Calculated properties

LuZnGaO4 (R3m, rhombohedral) / HSE / cell volume per atom 12.0 A^3/atom
δ-Pd2Al3 (P-3m1) / r²SCAN / N(E) within ~0.2 eV of E_F 0.215 states/eV per atom / free-carrier plasma energy averaged over all directions 5.942 eV / in-plane Drude plasma frequency 6.317 eV / bare c-axis plasma frequency ω_p,c 5.108 eV / product of resistivity and electron mean free path, averaged over directions 14.44 10⁻¹⁶ Ω m² / resistivity–mean free path product in the basal plane 12.85 10⁻¹⁶ Ω m²
HfSiC2 (P3m1, trigonal), (0001) biaxial strain, ε = -0.8% / GGA-PBEsol / polycrystalline transverse sound velocity 2.826 km s⁻¹ / Debye characteristic temperature from elastic data 402.9 K
germanium disulphide-II / GGA-PBEsol / lowest optical-branch frequency at the BZ center (negative for an imaginary mode) 90.80 1/cm / directionally averaged lattice thermal conductivity κ_L at 300 K 4.599 W/m-K / lattice thermal conductivity perpendicular to the c axis at 300 K 3.865 W/m-K / lattice thermal conductivity parallel to c (300 K) 6.067 W/m-K / κ_l,avg (300 K, no isotope scattering) 4.706 W/m-K
VSe (P63/mmc) / r²SCAN (remark: not the ground state; doubtful) / formation energy per atom -0.94 eV/atom
YH2BO4 (Fdd2) / HSE / magnetic moment 0.00 μB/atom
WIr2Al (P4/mmm, tetragonal) / GGA-PBEsol / lowest optical-branch frequency at the BZ center (negative for an imaginary mode) 113.9 1/cm / e-ph resistivity at 300 K (I ∥ ab) 6.577 μΩ·cm / c-axis resistivity due to electron-phonon scattering at 300 K 4.626 μΩ·cm / electron-phonon coupling strength λ 0.197 / average distance an electron travels between collisions at 300 K 30.36 nm
Cs2NaAuO2 (Ibam) / r²SCAN / magnetic moment 0.00 μB/atom
NaH (sodium hydride) (Fm-3m, cubic) / GGA-PBEsol (remark: without LO-TO splitting) / ω_max(Γ) 527 1/cm [experiment: highest zone-centre phonon = 500.3 cm⁻¹ (powder, zone-centre TO phonon)]
PbSn4Se5 (I4/mmm, tetragonal) / r²SCAN / calculated HOMO-LUMO gap 0.076 eV
KMn2O(BO3) (C2, monoclinic) / a study of an altermagnet's splitting in HSE06 (with r²SCAN+U's k-mesh correction) (remark: from a coarse k-mesh) / HSE06 mean altermagnetic band splitting 0.024 eV
K3TlF4 (Pm-3m, cubic) / LDA / formation energy per atom -2.62 eV/atom